Computed values

Task: estimate the HSE06 result for NiUCl6 [No. 12].
Answer: max. abs. magnetic moment per U atom (within atomic spheres) 1.85 μB and max. abs. magnetic moment per Ni atom (within atomic spheres) 1.69 μB

Task: estimate the HSE06 result for Sr2ScCrO6 [No. 12].
Answer: max. abs. magnetic moment per Cr atom (within atomic spheres) 0.90 μB

Task: estimate the HSE06 result for NaMnGe2Cl8 [No. 2].
Answer: max. abs. magnetic moment per Mn atom (within atomic spheres) 3.85 μB

Q: What does HSE06 give for Na2TlCrBr6 [No. 146]?
A: The max. abs. magnetic moment per Cr atom (within atomic spheres) is 2.95 μB.

Task: estimate the HSE06 result for RbMnMo2O8 [No. 12].
Answer: max. abs. magnetic moment per Mn atom (within atomic spheres) 3.29 μB

Experiment gives Ba2La2CoTe2O12 (R-3) an ordered moment of 0.63 μB (for Co, 1.6 K, powder neutron diffraction).
Q: What does HSE06 give for Ba2La2CoTe2O12 [No. 148]?
A: The max. abs. magnetic moment per Co atom (within atomic spheres) is 2.63 μB.

Task: estimate the HSE06 result for CaNpO2(SeO3)2 [No. 2].
Answer: max. abs. magnetic moment per Np atom (within atomic spheres) 0.80 μB

Task: estimate the HSE06 result for KPbCeCl6 [No. 163].
Answer: max. abs. magnetic moment per Ce atom (within atomic spheres) 0.98 μB

Task: estimate the HSE06 result for C12H10CuN2O8 [No. 2].
Answer: max. abs. magnetic moment per Cu atom (within atomic spheres) 0.75 μB

Q: What does HSE06 give for alluaudite NaFe3(PO4)3?
A: The max. abs. magnetic moment per Fe atom (within atomic spheres) is 4.04 μB.

Q: What does HSE06 give for PbBiFeTiO6 [Imm2]?
A: The max. abs. magnetic moment per Fe atom (within atomic spheres) is 3.80 μB and the max. abs. magnetic moment per O atom (within atomic spheres) is 0.26 μB.

Experimentally, Ca2CrWO6 (P21/c) has an ordered moment of -0.22 μB (powder, for W, XMCD sum rules).
Q: What does HSE06 give for Ca2CrWO6 [No. 2]?
A: The max. abs. magnetic moment per Cr atom (within atomic spheres) is 2.35 μB and the max. abs. magnetic moment per W atom (within atomic spheres) is 0.39 μB.

Q: What does HSE06 give for La6NiTe5 [No. 12]?
A: The max. abs. magnetic moment per Ni atom (within atomic spheres) is 0.39 μB.

Q: What does HSE06 give for C10H6Cd2Cl4CuN4O4 [C2/c]?
A: The max. abs. magnetic moment per Cu atom (within atomic spheres) is 0.75 μB.

Task: estimate the HSE06 result for KMn(SO4)2 [P-1].
Answer: max. abs. magnetic moment per Mn atom (within atomic spheres) 3.36 μB

Q: What does HSE06 give for MgMnO2 [No. 227]?
A: The max. abs. magnetic moment per Mn atom (within atomic spheres) is 4.25 μB.

Q: What does HSE06 give for Al2IrO6 [No. 136]?
A: The max. abs. magnetic moment per Ir atom (within atomic spheres) is 0.38 μB and the max. abs. magnetic moment per O atom (within atomic spheres) is 0.12 μB.

Q: What does HSE06 give for U6O11 [No. 8]?
A: The max. abs. magnetic moment per U atom (within atomic spheres) is 2.04 μB.

Task: estimate the HSE06 result for Ba3LaFe2O9 [No. 164].
Answer: max. abs. magnetic moment per Fe atom (within atomic spheres) 3.29 μB

Task: estimate the HSE06 result for CsFe2SnCl8 [No. 12].
Answer: max. abs. magnetic moment per Fe atom (within atomic spheres) 3.95 μB and max. abs. magnetic moment per Cl atom (within atomic spheres) 0.18 μB

Task: estimate the HSE06 result for Cs2KThAt6 [No. 123].
Answer: max. abs. magnetic moment per Th atom (within atomic spheres) 0.44 μB

Task: estimate the HSE06 result for Cu2FeTi3(PO4)6 [No. 1].
Answer: max. abs. magnetic moment per Fe atom (within atomic spheres) 4.06 μB and max. abs. magnetic moment per Cu atom (within atomic spheres) 0.68 μB

Q: What does HSE06 give for Sr2TaMoO6 [No. 14]?
A: The max. abs. magnetic moment per Mo atom (within atomic spheres) is 1.64 μB.

Task: estimate the HSE06 result for Tl2InCrCl6 [No. 148].
Answer: max. abs. magnetic moment per Cr atom (within atomic spheres) 2.79 μB